Calculated properties

BaMg3GeN4 in Cm by DFT (r2SCAN) -> total magnetic moment per atom 0.00 Bohr magnetons per atom
KHTeOF4 in P21, (001) surface plane, O-terminated, with HF beneath by DFT (r2SCAN) -> surface energy σ 0.17 J/m^2
MgAg2SiSe4 in Pmn21 by DFT (PBEsol) -> lattice constant a 7.995 angstrom, unit-cell parameter b 7.199 angstrom, lattice parameter c 6.793 angstrom, crystallographic density D_x 4.961 g/cm3, nearest-neighbor distance averaged over all atoms 2.392 angstrom, nearest-neighbor distance averaged over Se atoms 2.292 angstrom
Ca3NiIn3Si2 in P-62m by DFT (r2SCAN) -> magnitude of the Ni quadrupole coupling constant 20.2 MHz, highest NQR transition frequency for Ni 10.1 MHz, zz component of the In electric-field-gradient tensor in its principal axis system -8.53 ×10²¹ V/m², EFG asymmetry parameter η at the In site 0.19, magnitude of the In quadrupole coupling constant 159 MHz, highest NQR transition frequency for In 26.4 MHz
Ga4PAs2Sb in I-4 by PET-OMAD-S (machine-learned potential) -> mean atomic volume 23.3 Å3/atom
Ra2LaIrO6 in Fm-3m by DFT (r2SCAN) -> N(E_F) including spin-orbit coupling 0.27 per eV per atom
ZrTa2W3 in P4/mmm by optB86b-vdW -> electronic DOS in a window of about ±0.2 eV centered on the Fermi energy 0.996 states/eV per atom
In2SbAs in I-42d by r2SCAN+rVV10 -> ⟨q_Bader⟩(In) 0.68 e, ⟨q_Bader⟩(Sb) -0.55 e, ⟨q_Bader⟩(As) -0.82 e
Pt10SnPb in Pmma, 2 + 2 superlattice by PET-OMat-S (machine-learned potential) -> G_H 27.02 GPa, Hill-averaged Young's modulus 77.49 GPa, polycrystalline Poisson's ratio ν (Hill average) 0.434, v_L (polycrystal) 3.492 km/s, speed of sound (shear waves, polycrystal) 1.194 km/s, Debye temperature derived from elastic moduli 158.4 K
Sr2CdIrO6 in P21/c by hybrid DFT (HSE06) -> calculated minimum direct energy gap 2.06 eV
antiperovskite Yb3SnO in Pm-3m by DFT (r2SCAN) -> λ_dip (reflectance) 580 nm, reflectance at the dip 38 %
SrNiMn2 in R3m by LAK (remark: not the ground state) -> calculated band gap 0.00 eV
monoclinic gallium sesquisulfide in Cc by rev-vdW-DF2 -> formation energy -0.70 eV/atom; vs measured: formation enthalpy = -516 kJ/mol (298 K, thermochemical tables)
LiHTe in Pmc21, (110) surface, 7.4 Å film by hybrid DFT (HSE06) -> calculated band gap 3.71 eV
LaAsO4 (lanthanum orthoarsenate) in I41/a, n-type conduction by HSE06+SOC -> maximum S²σ/τ at 300 K 28 ×10¹⁰ W/(m K² s), maximum S²σ/τ at 600 K 59 ×10¹⁰ W/(m K² s), maximum S²σ/τ at 900 K 73 ×10¹⁰ W/(m K² s)
La2AgP2O in C2/m, holes by HSE06+SOC -> thermopower at 900 K for a doping level of 1e+18 cm⁻³ 83 μV/K, thermopower at 900 K for a doping level of 1e+19 cm⁻³ 332 μV/K, thermopower at 900 K for a doping level of 1e+20 cm⁻³ 209 μV/K, thermopower at 900 K for a doping level of 1e+21 cm⁻³ 66 μV/K
Co2Pd3 in R-3m by DFT (r2SCAN) -> L* 87, CIE 1976 a* coordinate 1, CIELAB b* 5, CIELAB chroma 5
FrKH2 in R-3m by hybrid DFT (HSE06) -> calculated minimum direct energy gap 3.06 eV, bandgap calculated with spin–orbit coupling (SOC) 3.02 eV, calculated minimum vertical band gap in the presence of SOC 3.02 eV
H-type lanthanum pyrosilicate, (010) surface plane by DFT (r2SCAN) -> surface energy σ 0.81 J/m^2
CuAu2Sn4 in C2/m by DFT (r2SCAN) -> bare plasma frequency ω_pl 6.56 eV, root mean square (RMS) electron velocity on the Fermi surface 10.0 ×10⁵ m/s, ρ_0 × λ 12.1 ×10⁻¹⁶ Ω m², smallest intraband plasma frequency 6.14 eV, ω_p,max 6.77 eV, product of bulk resistivity and mean free path (ρ_0λ) along the optimal axis 11.5 ×10⁻¹⁶ Ω m²
cubic GaP(100)/orthorhombic InI(010) by r2SCAN+rVV10 -> ideal work of separation 0.66 J/m^2, minimum interfacial distance 2.51 angstrom, interface dipole 0.99 eV
BaLa2Ta2N6 in I4/mmm by DFT (r2SCAN) -> N(E_F) including spin-orbit coupling 0.04 per eV per atom
Ba2GeAs2 in P21/c by DFT (r2SCAN) -> median photon energy hν for optical transitions 3.242 eV
AgGe2As3 in Cc by HSE06+SOC -> intrinsic S(300 K) along the σ_max axis 66 μV/K, intrinsic S(600 K) along the σ_max axis 59 μV/K, intrinsic S(900 K) along the σ_max axis 28 μV/K, Seebeck coefficient α without doping (second most conductive axis, T = 300 K) -18 μV/K, Seebeck coefficient α without doping (second most conductive axis, T = 600 K) -46 μV/K, Seebeck coefficient α without doping (second most conductive axis, T = 900 K) -60 μV/K
Mn2Al2O7 in P-1 by hybrid DFT (HSE06) -> calculated minimum direct energy gap 3.01 eV
TiIrTe4 in P2/m by r2SCAN+rVV10 -> L* 71, CIE 1976 a* coordinate 3, CIELAB b* 1, CIELAB chroma 3
alpha-PbO2-type magnesium difluoride by DFT (r2SCAN) -> n(F 2p) per atom summed over filled states 5.8, DOS-weighted average of E − E_VBM over occupied F 2p states -1.42 eV
CaIn2F8 in C2/m, zirconium incorporated on the indium sublattice by r2SCAN with HSE06 band edges (remark: further charges may be stable) -> trap level E_t − E_v (+/0) 5.50 eV, trap depth E_c − E_t (+/0) 1.40 eV
fluorite-type strontium dichloride in Fm-3m, -1.2% biaxial strain in the (111) plane by PET-OMat-S+D3(BJ) (machine-learned potential) -> mean atomic volume 27.8 Å3/atom; vs measured: unstrained SrCl2 (Fm-3m): volume = 28.23 Å³/atom (diffraction)
Ti4NbMo3Fe4 in P2/m, at 8 GPa by DFT (r2SCAN) -> mean atomic volume 14.1 Å3/atom
Y5Si3 in P63/mcm, Si and Y on each other's sites, charge: 0 by DFT (r2SCAN) -> defect formation energy E_form of a closely spaced antisite pair 5.79 eV
Ba2ZnSi2O7 in C2/c, Zn vacancy by r2SCAN with HSE06 band edges -> trap level E_t − E_v (2+/+) 1.01 eV, trap depth E_c − E_t (2+/+) 4.90 eV, trap level E_t − E_v (-/2-) 2.34 eV, trap depth E_c − E_t (-/2-) 3.57 eV